DFT results

Crystal & Symmetry & Case & Theory & Remark & Calculated E$_g$ [eV] & observed \\
\hline
monoclinic Ti$_2$ZrSe$_6$ & C2/m & free-standing 2D crystal, 1 layer & HISS+SOC & - & 0.60 & - \\
orthorhombic Sr$_5$SiSb$_2$ & Pnma & - & r2SCAN+rVV10 & - & 0.75 & - \\
hexagonal FeTiAs & P$\bar{6}$2m & - & DFT-LDA & - & 0.00 & - \\
cubic Ni$_7$Sr$_8$H$_{24}$ & Pm$\bar{3}$m & - & r2SCAN meta-GGA & - & 0.00 & - \\
NiPd & - & (11$\bar{2}$0)-oriented slab, about 8 Å thick & HSE06 hybrid DFT & - & 0.00 & - \\
monoclinic MgCu$_2$Cs$_2$Br$_6$ & C2/m & - & r2SCAN+rVV10 & - & 1.63 & - \\
triclinic C$_{18}$H$_{28}$N$_4$O$_8$ & P$\bar{1}$ & - & r2SCAN+rVV10 & - & 5.06 & - \\
rhombohedral CaSrNI (11$\bar{2}$0) & R$\bar{3}$m & 3.9 Å film & DFT (PBEsol) & - & 1.28 & - \\
BaCr$_x$Co$_{1-x}$P$_2$O$_7$ (x = 0.75) & P$\bar{1}$ & randomly mixed alloy & HSE06 hybrid DFT & - & 3.53 & - \\
Heusler Co$_2$MnGe & - & - & WC & - & 0.00 & band gap = 0 eV (L21 Heusler, metallic, no gap) \\
monoclinic Ge$_6$Se$_2$Te$_3$S & C2 & on the lattice of Sn6Se2Te3S & optB86b-vdW & - & 0.52 & - \\
monoclinic SnMgNd$_2$O$_6$ & P2$_1$/c & - & HSE06 hybrid DFT & 4f levels left out & 5.86 & - \\
monoclinic CrF$_3$·2H$_2$O & P2$_1$/c & - & r2SCAN+U+rVV10 & - & 3.72 & - \\
orthorhombic ThAuNaTe$_3$ & Cmcm & - & HSE06 hybrid DFT & - & 1.35 & - \\
monoclinic ZrCu$_3$K$_2$F$_{12}$ & C2 & - & r2SCAN+U & - & 3.13 & - \\
triclinic Ti$_2$Rb$_5$F$_{12}$ & P1 & - & r2SCAN+U & - & 0.39 & - \\